{"formula": "rhombohedral Ba2CuO2Cl", "sg": "No. 166", "case": "+1.5% axial strain in the [0001] direction", "xc": "AM05", "frequency of the lowest Γ-point optical mode (negative values denote imaginary frequencies) [cm-1]": 44.12}
{"formula": "half-Heusler TiPtSn", "case": "under biaxial strain of +1.5% in the (001) plane", "xc": "GGA-PBEsol", "frequency of the lowest Γ-point optical mode (negative values denote imaginary frequencies) [cm-1]": 178.5, "mean high-frequency relative permittivity": 20.31, "directionally averaged long-wavelength refractive index": 4.507}
{"formula": "trigonal InAuPdSb", "sg": "No. 156", "xc": "r²SCAN", "frequency of the lowest Γ-point optical mode (negative values denote imaginary frequencies) [cm-1]": 68.97}
{"formula": "tetragonal PbCaZr2O6", "sg": "No. 123", "xc": "MACE-MPA-0 (machine-learned potential)", "frequency of the lowest Γ-point optical mode (negative values denote imaginary frequencies) [cm-1]": -152.8}
{"formula": "rocksalt ZrN", "sg": "No. 225", "case": "under biaxial strain of -0.75% in the (001) plane", "xc": "PET-OMat-S (machine-learned potential)", "frequency of the lowest Γ-point optical mode (negative values denote imaginary frequencies) [cm-1]": 454.4}
{"formula": "L12 LaPd3", "case": "under biaxial strain of -1.2% in the (001) plane", "xc": "r²SCAN", "frequency of the lowest Γ-point optical mode (negative values denote imaginary frequencies) [cm-1]": 91.99}
{"formula": "NiSi2", "sg": "Fm-3m", "case": "at 2 GPa", "xc": "GGA-PBEsol", "frequency of the lowest Γ-point optical mode (negative values denote imaginary frequencies) [cm-1]": 317.7, "total EPC strength λ": 0.266, "electron MFP at 300 K [nm]": 13.70}
{"formula": "O3-NaRhO2", "sg": "R-3m", "xc": "GGA-PBEsol", "frequency of the lowest Γ-point optical mode (negative values denote imaginary frequencies) [cm-1]": 175.0, "orientation-averaged phonon thermal conductivity at 300 K [W/(m·K)]": 39.03, "lattice thermal conductivity κ_⊥ (normal to c) at 300 K [W/(m·K)]": 54.28, "c-axis component of the lattice thermal conductivity tensor at 300 K [W/(m·K)]": 8.538, "mean κ_lat of the monoisotopic crystal at T = 300 K [W/(m·K)]": 39.09}
{"formula": "A15 V3Sn", "sg": "Pm-3n", "xc": "GGA-PBEsol", "frequency of the lowest Γ-point optical mode (negative values denote imaginary frequencies) [cm-1]": 93.38}
{"formula": "hexagonal Ta2WCN2", "sg": "No. 187", "xc": "PET-MAD-S 1.6 (machine-learned potential)", "frequency of the lowest Γ-point optical mode (negative values denote imaginary frequencies) [cm-1]": 107.4}
{"formula": "hexagonal ordered Mg0.5Zn0.5O", "sg": "No. 187", "xc": "GGA-PBEsol", "frequency of the lowest Γ-point optical mode (negative values denote imaginary frequencies) [cm-1]": 197.2, "orientation-averaged phonon thermal conductivity at 300 K [W/(m·K)]": 28.32, "lattice thermal conductivity κ_⊥ (normal to c) at 300 K [W/(m·K)]": 22.86, "c-axis component of the lattice thermal conductivity tensor at 300 K [W/(m·K)]": 39.22, "mean κ_lat of the monoisotopic crystal at T = 300 K [W/(m·K)]": 29.38}
{"formula": "rhombohedral RbLaS2", "sg": "No. 166", "xc": "GGA-PBEsol", "frequency of the lowest Γ-point optical mode (negative values denote imaginary frequencies) [cm-1]": 68.58, "orientation-averaged phonon thermal conductivity at 300 K [W/(m·K)]": 3.072, "lattice thermal conductivity κ_⊥ (normal to c) at 300 K [W/(m·K)]": 3.665, "c-axis component of the lattice thermal conductivity tensor at 300 K [W/(m·K)]": 1.886, "mean κ_lat of the monoisotopic crystal at T = 300 K [W/(m·K)]": 3.089}
{"formula": "sphalerite-type CdTe", "case": "under biaxial strain of -1.5% in the (001) plane", "xc": "GGA-PBEsol", "frequency of the lowest Γ-point optical mode (negative values denote imaginary frequencies) [cm-1]": 143.9, "orientation-averaged phonon thermal conductivity at 300 K [W/(m·K)]": 6.257, "lattice thermal conductivity κ_⊥ (normal to c) at 300 K [W/(m·K)]": 6.084, "c-axis component of the lattice thermal conductivity tensor at 300 K [W/(m·K)]": 6.602, "mean κ_lat of the monoisotopic crystal at T = 300 K [W/(m·K)]": 6.418, "expt.": "unstrained CdTe (F-43m): thermal conductivity = 5.222 W/(m K) (295 K, photopyroelectric diffusivity and effusivity), thermal conductivity = 7.5 W/(m K) (300 K)"}
{"formula": "cubic Mg2Si", "sg": "No. 225", "case": "under biaxial strain of -0.75% in the (001) plane", "xc": "GGA-PBEsol", "frequency of the lowest Γ-point optical mode (negative values denote imaginary frequencies) [cm-1]": 258.5}
{"formula": "2H-Si", "xc": "LAK", "frequency of the lowest Γ-point optical mode (negative values denote imaginary frequencies) [cm-1]": 101.4}
{"formula": "tetragonal ordered Sc0.25Ga0.25Al0.5N", "sg": "No. 99", "xc": "MACE-MPA-0+D3(BJ) (machine-learned potential)", "frequency of the lowest Γ-point optical mode (negative values denote imaginary frequencies) [cm-1]": 98.02}